Calculated properties

Tl3RuO7 in Pbam
functional: DFT-r2SCAN
formation energy relative to the convex hull: 0.0 meV/atom
E_coh per atom: 3.84 eV/atom
N(EF): 0.07 per eV per atom
bare linear specific-heat coefficient γb: 1.9 mJ/(mol K²)
density: 9.47 g/cm³
ΔHf (incl. SOC): -0.859 eV/atom

Ta2CrRu in P4/mmm
functional: DFT-r2SCAN
formation energy relative to the convex hull: 0.0 meV/atom
E_coh per atom: 6.71 eV/atom
N(EF): 0.29 per eV per atom
bare linear specific-heat coefficient γb: 2.72 mJ/(mol K²)
density: 14.14 g/cm³
ΔHf (incl. SOC): -0.299 eV/atom

Ti2TlC in P63/mmc
functional: r2SCAN, harmonic
r2SCAN vibrational entropy at 298 K: 98.0 J/(mol K)
highest Γ-point phonon frequency without LO-TO splitting (r2SCAN): 624 cm⁻¹
phonon ω_min (r2SCAN, negative if imaginary, else 0): 0 cm⁻¹
softest optical mode frequency at the Γ point (r2SCAN, negative for an unstable mode): 46 cm⁻¹
first moment of the normalized r2SCAN phonon density of states: 300 cm⁻¹
zero-point energy (r2SCAN): 55.7 meV/atom

Ni2ScSi2 in P4/nmm
functional: DFT-r2SCAN
formation energy relative to the convex hull: 0.0 meV/atom
E_coh per atom: 5.34 eV/atom
N(EF): 0.51 per eV per atom
bare linear specific-heat coefficient γb: 6.00 mJ/(mol K²)
density: 5.34 g/cm³

YBi2O4Br in P4/mmm
functional: DFT-r2SCAN
molar heat capacity at constant volume at 50 K: 49.6 J/(mol K)
molar heat capacity at constant volume at 100 K: 93.6 J/(mol K)
molar heat capacity at constant volume at 200 K: 146.4 J/(mol K)
molar heat capacity at constant volume at 298 K: 170.4 J/(mol K)
molar heat capacity at constant volume at 600 K: 191.2 J/(mol K)
molar heat capacity at constant volume at 1000 K: 196.8 J/(mol K)

In2Ru in P4/mmm
functional: PBEsol+DMFT
electronic heat capacity coefficient: 3.492 mJ/(mol K²)

Co2FeB in Pnma, +0.5% biaxial strain in the (100) plane
functional: PBEsol+DMFT
electronic heat capacity coefficient: 47.76 mJ/(mol K²)

Be3MgSe4 in P-43m
functional: DFT-PBEsol
average electronic part of the relative permittivity: 5.812
linear CTE α_avg (300 K): 6.913 ppm/K
mode-averaged Grüneisen parameter at room temperature: 0.794
constant-pressure heat capacity at room temperature: 168.16 J/(mol K)
third-law entropy at 298.15 K: 199.76 J/(mol K)
static refractive index n(0) averaged over directions: 2.411

Ag2CO3 in P21/m
functional: DFT-r2SCAN
wavenumber of the lowest-lying optical phonon at the Brillouin zone centre (negative if imaginary): 16.70 cm⁻¹
linear CTE α_avg (300 K): 21.98 ppm/K
mode-averaged Grüneisen parameter at room temperature: 1.355
constant-pressure heat capacity at room temperature: 109.20 J/(mol K)
third-law entropy at 298.15 K: 161.70 J/(mol K)
lab value: heat capacity 112.1 J/(mol K) (298 K), standard entropy 167 J/(mol K) (298.15 K, evaluated compilation)

PtV3B4 in Pmmm, +3% biaxial strain in the (001) plane
functional: PBEsol+DMFT
electronic heat capacity coefficient: 19.864 mJ/(mol K²)

RuV2 in P-3m1, (11-20)-oriented surface, 10.3 Å film
functional: PBEsol+DMFT
electronic heat capacity coefficient: 9.633 mJ/(mol K²)

Au2CaBaGe2 in P-3m1
functional: DFT-r2SCAN
formation energy relative to the convex hull: 49 meV/atom
E_coh per atom: 3.85 eV/atom
N(EF): 0.42 per eV per atom
bare linear specific-heat coefficient γb: 5.88 mJ/(mol K²)
density: 8.19 g/cm³
ΔHf (incl. SOC): -0.738 eV/atom

MnCo2Se6 in C2/m
functional: r2SCAN+rVV10
formation energy relative to the convex hull: 58 meV/atom
E_coh per atom: 3.71 eV/atom
N(EF): 0.38 per eV per atom
bare linear specific-heat coefficient γb: 8.01 mJ/(mol K²)
density: 6.16 g/cm³

YAsS in Pnma
functional: DFT-r2SCAN
E_coh per atom: 5.11 eV/atom
N(EF): 0.007 per eV per atom
bare linear specific-heat coefficient γb: 0.048 mJ/(mol K²)
density: 5.21 g/cm³

Zn4CuPt in C2/m
functional: DFT-r2SCAN
formation energy relative to the convex hull: 54 meV/atom
E_coh per atom: 2.85 eV/atom
N(EF): 0.28 per eV per atom
bare linear specific-heat coefficient γb: 3.96 mJ/(mol K²)
density: 10.62 g/cm³
ΔHf (incl. SOC): -0.265 eV/atom

In2CuPd3 in P4/mmm
functional: DFT-r2SCAN
formation energy relative to the convex hull: 50 meV/atom
E_coh per atom: 3.94 eV/atom
N(EF): 0.36 per eV per atom
bare linear specific-heat coefficient γb: 5.04 mJ/(mol K²)
density: 10.6 g/cm³

CsCuO in Cmcm
functional: r2SCAN+rVV10
50 K vibrational entropy: 24.3 J/(mol K)
100 K vibrational entropy: 51.6 J/(mol K)
200 K vibrational entropy: 88.2 J/(mol K)
298 K vibrational entropy: 113.1 J/(mol K)
600 K vibrational entropy: 161.7 J/(mol K)
1000 K vibrational entropy: 198.9 J/(mol K)

Pd3Rh2 in R-3m
functional: PBEsol+DMFT
electronic heat capacity coefficient: 22.065 mJ/(mol K²)

amorphous Al68Mg32 oxynitride with 17% N
functional: r2SCAN+rVV10
remark: a learned potential made the glass
vibrational entropy (300 K): 1.68 k_B per atom
zero-point energy (ZPE): 86.9 meV/atom

SnGaIn in Fmmm
functional: DFT-r2SCAN
formation energy relative to the convex hull: 130 meV/atom
E_coh per atom: 2.70 eV/atom
N(EF): 0.42 per eV per atom
bare linear specific-heat coefficient γb: 2.97 mJ/(mol K²)
density: 6.95 g/cm³
ΔHf (incl. SOC): 0.132 eV/atom

Zn7NiY2 in P-4m2
functional: DFT-r2SCAN
formation energy relative to the convex hull: 65 meV/atom
E_coh per atom: 2.65 eV/atom
N(EF): 0.56 per eV per atom
bare linear specific-heat coefficient γb: 13.1 mJ/(mol K²)
density: 6.70 g/cm³

AlB2-type scandium diboride (ScB2) in P6/mmm
functional: r2SCAN, harmonic, at constant volume
r2SCAN harmonic phonon heat capacity at 298 K: 48.0 J/(mol K)

In11Ni6La5 in Cmmm
functional: DFT-r2SCAN
molar heat capacity at constant volume at 50 K: 251 J/(mol K)
molar heat capacity at constant volume at 100 K: 431 J/(mol K)
molar heat capacity at constant volume at 200 K: 515 J/(mol K)
molar heat capacity at constant volume at 298 K: 532 J/(mol K)
molar heat capacity at constant volume at 600 K: 546 J/(mol K)
molar heat capacity at constant volume at 1000 K: 548 J/(mol K)

SnCo2YC in Cmcm
functional: DFT-r2SCAN
formation energy relative to the convex hull: 91 meV/atom
E_coh per atom: 5.14 eV/atom
N(EF): 0.45 per eV per atom
bare linear specific-heat coefficient γb: 5.25 mJ/(mol K²)
density: 7.36 g/cm³
ΔHf (incl. SOC): -0.256 eV/atom

NiTaHfP in P2_1/m
functional: DFT-r2SCAN
formation energy relative to the convex hull: 50 meV/atom
E_coh per atom: 6.47 eV/atom
N(EF): 0.60 per eV per atom
bare linear specific-heat coefficient γb: 5.64 mJ/(mol K²)
density: 12.34 g/cm³
ΔHf (incl. SOC): -0.883 eV/atom

Bi2SnPt2 in P2_1/m
functional: r2SCAN+rVV10
formation energy relative to the convex hull: 72 meV/atom
E_coh per atom: 4.50 eV/atom
N(EF): 0.38 per eV per atom
bare linear specific-heat coefficient γb: 4.45 mJ/(mol K²)
density: 12.36 g/cm³
ΔHf (incl. SOC): -0.277 eV/atom

MnCuAsO6 in P-31c
functional: r2SCAN+U
formation energy relative to the convex hull: 66 meV/atom
N(EF): 0.24 per eV per atom
bare linear specific-heat coefficient γb: 4.95 mJ/(mol K²)
density: 5.65 g/cm³

Na5Au3 in I4/mcm
functional: DFT-r2SCAN
formation energy relative to the convex hull: 27 meV/atom
E_coh per atom: 2.24 eV/atom
N(EF): 0.29 per eV per atom
bare linear specific-heat coefficient γb: 5.52 mJ/(mol K²)
density: 6.36 g/cm³
ΔHf (incl. SOC): -0.265 eV/atom

TiY5N6 in C2/m
functional: DFT-r2SCAN
formation energy relative to the convex hull: 83 meV/atom
E_coh per atom: 6.37 eV/atom
N(EF): 0.15 per eV per atom
bare linear specific-heat coefficient γb: 4.3 mJ/(mol K²)
density: 5.85 g/cm³

CuAu2PS4 in P1
functional: DFT-r2SCAN
50 K vibrational entropy: 50.4 J/(mol K)
100 K vibrational entropy: 111.2 J/(mol K)
200 K vibrational entropy: 204.8 J/(mol K)
298 K vibrational entropy: 272.8 J/(mol K)
600 K vibrational entropy: 403.2 J/(mol K)
1000 K vibrational entropy: 503.2 J/(mol K)

HgCaO2 in R-3m
functional: DFT-r2SCAN
wavenumber of the lowest-lying optical phonon at the Brillouin zone centre (negative if imaginary): 115.5 cm⁻¹
linear CTE α_avg (300 K): 8.315 ppm/K
linear thermal expansion coefficient perpendicular to the c axis at room temperature: 11.34 ppm/K
αc at room temperature: 2.261 ppm/K
mode-averaged Grüneisen parameter at room temperature: 0.862
constant-pressure heat capacity at room temperature: 83.64 J/(mol K)

AgPd3Ti2 in P4mm
functional: DFT-r2SCAN
formation energy relative to the convex hull: 1 meV/atom
E_coh per atom: 4.60 eV/atom
N(EF): 0.36 per eV per atom
bare linear specific-heat coefficient γb: 5.10 mJ/(mol K²)
density: 9.27 g/cm³